crystal & symmetry & case & theory & remark & result & experimental value \\
\hline
Ir & - & +1.8% shear strain between [001] and [110] & r²SCAN & - & electron-phonon coupling constant λ 0.434; electrons' mean free path at 300 K 8.435 nm & unstrained Ir (Fm-3m): electron–phonon coupling constant = 0.34 (by McMillan's formula) \\
CaTl & R-3m & - & GGA-PBEsol & - & bulk modulus 37 GPa & - \\
RuAgRh$_{2}$ & P3m1 & - & GGA-PBE & - & density of states within about 0.2 eV of the Fermi level 1.431 states/eV per atom; mean Fermi velocity 2.836 10⁵ m/s & - \\
TiAg$_{3}$ & P4/mmm & - & EAM (force field) & - & elastic constant C44 45.48 GPa; Poisson's ratio (Hill average) 0.368; longitudinal speed of sound in a polycrystal 4.013 km/s; transverse speed of sound in a polycrystal 1.836 km/s; elastic Debye temperature 237.8 K & - \\
KCo$_{4}$O$_{8}$ & I4/m & - & r²SCAN & the magnetic order is undecided & net magnetic moment 0.00 μB per atom & - \\
NiAl3O6 & P1 & - & r2SCAN+U & - & density 4.51 g/cm³; energy above competing phases 55 meV/atom & - \\
Ra$_{2}$TiTcO$_{6}$ & Amm2 & - & r2SCAN+U & - & density 8.47 g/cm³; energy above competing phases 18 meV/atom & - \\
Ge5Si3 & R3m & - & LDA & - & volume 21.6 Å³ per atom & - \\
Cr2O3F & Amm2 & - & r2SCAN+U & - & calculated band gap 0.00 eV & - \\
BiVI$_{5}$Br & P1 & - & r2SCAN+rVV10 & - & net magnetic moment 0.25 μB per atom & - \\
BiTeCl & P6$_{3}$mc & - & HSE06 & - & calculated least direct gap 1.75 eV & band gap = 0.77 eV (an absorption edge that doping may raise slightly, at 5 K, by infrared transmission, on thin flakes) \\
IrAl$_{3}$ & P6$_{3}$/mmc & -4.5% biaxial strain in the (0001) plane & r²SCAN & - & calculated band gap 0.00 eV & - \\
ZnTe & R3m & - & HSE06+D3(BJ) & - & calculated band gap 2.26 eV & ZnTe (F-43m): band gap = 2.26 eV (298 K) \\
GeSi2 & P3m1 & -2.4% biaxial strain in the (11-20) plane, other dimensions held & Tersoff (force field) & - & energy relative to the unstrained cell 17.52 meV/atom; mean in-plane stress, positive in tension -5.901 GPa & - \\
Li$_{2}$PdAl & F-43m & - & r²SCAN & - & density 4.35 g/cm³; energy above competing phases -4 meV/atom; states at Fermi level 0.35 per eV per atom & - \\
VTaNbC$_{3}$ & I4mm & - & GGA-PBEsol & without LO-TO splitting & highest zone-center phonon frequency 751 cm⁻¹ & - \\
rock-salt VN & Fm-3m & no spin & r²SCAN & - & formation energy -1.15 eV per atom & VN (Fm-3m): formation enthalpy = -217.1 kJ/mol (298.15 K) \\
rhombohedral Ca₂AsBr & R3̄m & - & HSEsol & - & volume 27.6 Å³ per atom & - \\
TiBrF$_{3}$ & Cmc2$_{1}$ & - & rev-vdW-DF2 & - & volume 18.6 Å³ per atom & - \\
Cs4IBr3 & Pm-3m & - & rev-vdW-DF2 & - & volume 49.9 Å³ per atom & - \\
zinc-blende InP & F-43m & at 2 GPa & GW (G0W0@PBE) & - & calculated smallest direct gap 1.460 eV & InP (cubic (-43m), F-43m) at ambient pressure: band gap = 1.35 eV \\
Pa$_{3}$Sb$_{4}$ & I-43d & - & r²SCAN & the magnetic order is undecided & largest atomic moment 0.88 μB; magnetisation 0.18 T; size of the spin polarisation at Fermi level 98 %; lead of parallel spins over the best other order 2 meV per magnetic atom & - \\
BAl$_{2}$P$_{2}$As & I-4m2 & - & PBE+D3 & - & hole mass (harmonic mean over directions) 0.296 m_e & - \\
TlPbCl$_{3}$ & Cmcm & - & r2SCAN+rVV10 & - & density 5.74 g/cm³; energy above competing phases 32 meV/atom; cohesive energy 3.22 eV/atom & - \\
LaAlF$_{6}$ & R-3m & - & GGA-PBEsol & - & density 5.09 g/cm³ & - \\
FrUTaO$_{6}$ & Pnma & - & r²SCAN & - & density 7.71 g/cm³; energy above competing phases -37 meV/atom & - \\
ScPd & Pm-3m & wavelength: 633, thickness: 10 & r²SCAN & - & least plasma energy over polarisations 6.77 eV; energy of the lowest plasmon 10.68 eV; width of the clear window above the lowest plasmon 0.23 eV; reflectance at 633 nm 59 %; plasmonic quality −ε1/ε2 at 633 nm 0.97; lightness L* 71 & - \\
GdZnSi & P6$_{3}$/mmc & - & r²SCAN & - & bulk modulus 89 GPa & - \\
ordered LiSn$_{0.5}$Si$_{0.5}$Se$_{2}$ & I-42m & - & r2SCAN+rVV10 & - & net magnetic moment 0.00 μB per atom & - \\
CaLaSi2 & Pmmn & - & r²SCAN & the magnetic order is undecided & net magnetic moment 0.13 μB per atom & - \\
In$_{7}$Ta$_{4}$F$_{24}$ & P-1 & no spin & r2SCAN+rVV10 & - & density 5.55 g/cm³; cohesive energy 4.92 eV/atom; states at Fermi level 0.047 per eV per atom & - \\
CdZn3Te4 & I-42m & - & HSE06 & - & volume 30.5 Å³ per atom & - \\